Simulation summary

MgNiCo3O8 (space group R-3m, #166) / r2SCAN+U / 3d orbital population per Ni atom (occupied states): 8.2 / occupied Ni 3d band center relative to the valence band maximum: -2.47 eV / 3d orbital population per Co atom (occupied states): 6.9 / occupied Co 3d band center relative to the valence band maximum: -3.66 eV / 2p orbital population per O atom (occupied states): 5.0 / occupied O 2p band center relative to the valence band maximum: -3.12 eV
Cu2NiSn (space group Fm-3m, #225) / OFR2 / magnetic moment per atom: 0.0 μ_B/atom
RbNa2BO3 (space group Pmmn, #59), N at the O position (NO), Wyckoff position 4f (0.54, 0.25, 0.66) / r2SCAN with HSE06 band edges (remark: further charges may be stable) / E(0/−) - E_VBM: 3.15 eV / E_CBM - E(0/−): 1.70 eV
nickel disulfide (space group R-3m, #166) / r2SCAN+rVV10 / V/N: 17 Å^3/atom [lab value: NiS2 (Pa-3): volume = 15.33 Å³/atom (diffraction)]
Pd6AuAs (space group C2/m, #12) / DFT-r2SCAN / 4p orbital population per As atom (occupied states): 3.2 / EF-referenced center of mass of the occupied As 4p partial DOS: -5.12 eV
potassium hexahydridosilicate (space group Fm-3m, #225) / DD-r2SCANH / calculated minimum direct band gap: 5.014 eV
Ba8AgN2 (001) surface (space group C2/m, #12), Ag termination above 3 Ba / r2SCAN+rVV10 / work function Φ: 2.8 eV
K2LiMnP2 (space group Ibam, #72) / DFT-HSE06 / calculated energy band gap: 0.0 eV
ScPd5Zn4 (space group P4/mmm) / DFT-r2SCAN / free-carrier plasma energy without interband screening: 5.49 eV / lowest unscreened intraband plasma energy over electric-field directions: 3.69 eV / energy of the lowest-lying plasmon: 11.41 eV / −Re(ε)/Im(ε) at a wavelength of 633 nm: 0.72 / solar absorptivity of the opaque material: 34 % / visible transmittance T_vis at a film thickness of 10 nm: 39 %
NbWSSe3 (space group P3m1, #156), -1.6% (0001) biaxial strain / HSE06+D3(BJ) / V/N: 19 Å^3/atom
amorphous W0.25O0.75, F at the O position (FO), avg. over sites / DFT-r2SCAN (remark: the same calculation in HSE06 failed its lab check; a learned potential made the glass) / E(+/0) - E_VBM: 2.56 eV / E(0/−) - E_VBM: 2.71 eV / E(+/−) - E_VBM: 2.64 eV
sodium sulfite (space group P-3, #147) / DFT-r2SCAN / ΔHf: -1.8 eV per atom [lab value: formation enthalpy = -1100.8 kJ/mol (298 K)]
Rb2AgI3 (space group Pnma, #62) / r2SCAN+rVV10 / C44: 6.9 GPa / C55: 7.2 GPa / C66: 9.8 GPa
BaYCuTe2S (space group Cmcm, #63), mobile holes (h⁺) / HSE06 with spin–orbit coupling / Seebeck coefficient at 900 K and a carrier concentration of 1e+18 cm⁻³: 613 μV/K / Seebeck coefficient at 900 K and a carrier concentration of 1e+19 cm⁻³: 425 μV/K / Seebeck coefficient at 900 K and a carrier concentration of 1e+20 cm⁻³: 240 μV/K / Seebeck coefficient at 900 K and a carrier concentration of 1e+21 cm⁻³: 89 μV/K
Ni3Cu (space group Pmmm, #47) / DFT-r2SCAN / bulk modulus K: 203 GPa
NbAgAu2 (space group P4/mmm, #123) / DFT-r2SCAN / volume-specific absorption cross-section σ_abs/V of a small sphere in H₂O (400–700 nm): 21 μm²/μm³ / volume-specific absorption cross-section σ_abs/V of a small sphere in H₂O (700–1350 nm): 4.0 μm²/μm³
Mn4GeSe2 (space group I4/mmm, #139) / r2SCANh / ΔHf: -0.7 eV per atom
L10 AuCu (space group P4/mmm) / DFT-PBEsol / a-axis lattice constant: 2.823 angstrom / unit-cell edge length c: 3.566 angstrom [lab value: a = 2.8, c = 3.67 Å (X-ray diffraction)]
HfSi2N4 (space group R-3m, #166) / HSE06+D3 / V/N: 10 Å^3/atom
luzonite Ga3AlAs4 (space group P-43m, #215), mobile holes (h⁺) / HSE06 with spin–orbit coupling / Seebeck coefficient at 600 K and a carrier concentration of 1e+18 cm⁻³: 561 μV/K / Seebeck coefficient at 600 K and a carrier concentration of 1e+19 cm⁻³: 365 μV/K / Seebeck coefficient at 600 K and a carrier concentration of 1e+20 cm⁻³: 188 μV/K / Seebeck coefficient at 600 K and a carrier concentration of 1e+21 cm⁻³: 76 μV/K
Co2SbAs (space group Pmmn) / DFT-r2SCAN / mean Co Bader volume: 11.5 Å³ / mean Sb Bader volume: 20.3 Å³ / mean As Bader volume: 16.9 Å³
TiVMoO6 (space group P4_2nm, #102) / r2SCAN with spin–orbit coupling / m_orb(Ti) for M ∥ c: -0.003 Bohr magnetons / m_orb(V) for M ∥ c: -0.036 Bohr magnetons / m_orb(Mo) for M ∥ c: -0.047 Bohr magnetons / m_orb(Ti) for M ∥ [110]: -0.002 Bohr magnetons / m_orb(V) for M ∥ [110]: -0.031 Bohr magnetons / m_orb(Mo) for M ∥ [110]: -0.048 Bohr magnetons
magnesium tetraboride (space group Pnma, #62), Br at the B position (BrB) (5-fold site), substituted fraction x = 1/32 / DFT-PBEsol (remark: doubtful: a label or description may not fit the structure that was computed) / mean distance between the dopant and its 5 nearest neighbours: 2.425 angstrom
Cs2Tl3NpO6 (space group C2/m, #12) / DFT-r2SCAN / mean Cs Bader volume: 33.9 Å³ / mean Tl Bader volume: 31.9 Å³ / mean Np Bader volume: 13.4 Å³ / mean O Bader volume: 15.3 Å³
In4SnTe5 (space group I4/mmm), (100) surface, 8.8 Å film / DFT-HSE06 / work function Φ: 4.5 eV
Cu2RuO5 (space group C2/c) / DFT-r2SCAN / V/N: 10 Å^3/atom
KFe2S2 (space group I4/mmm, #139) / DFT-r2SCAN / E_hull: 30 meV atom⁻¹ / cohesive energy per atom: 4.04 eV per atom / mass per unit volume: 3.70 g/cm3
strontium iron tungstate (space group P-1, #2) / r2SCAN+U / mean Sr Bader volume: 15.9 Å³ / mean Fe Bader volume: 8.9 Å³ / mean W Bader volume: 8.4 Å³ / mean O Bader volume: 12.9 Å³
neodymium disulfide (space group P4/nmm, #129) / DFT-r2SCAN / imaginary part of the interband dielectric function at 3 eV: 1.6 / imaginary part of the interband dielectric function at 5 eV: 9.8
HfCoIn (space group Cmcm) / DFT-r2SCAN / mean interband ε″ (800–2500 nm): 35
Rb2PaUS6 (space group Fm-3m, #225) / r2SCAN+rVV10 / 4p orbital population per Rb atom (occupied states): 6.0 / occupied Rb 4p band center relative to the valence band maximum: -10.14 eV / 6d orbital population per Pa atom (occupied states): 2.8 / 5f orbital population per Pa atom (occupied states): 1.7 / occupied Pa 5f band center relative to the valence band maximum: -1.61 eV / 6d orbital population per U atom (occupied states): 2.7
strontium titanate (space group Imma, #74), conduction electrons / HSE06 with spin–orbit coupling / highest power factor normalised by the relaxation time at 300 K: 24 ×10¹⁰ W/(m K² s) / highest power factor normalised by the relaxation time at 600 K: 67 ×10¹⁰ W/(m K² s) / highest power factor normalised by the relaxation time at 900 K: 110 ×10¹⁰ W/(m K² s)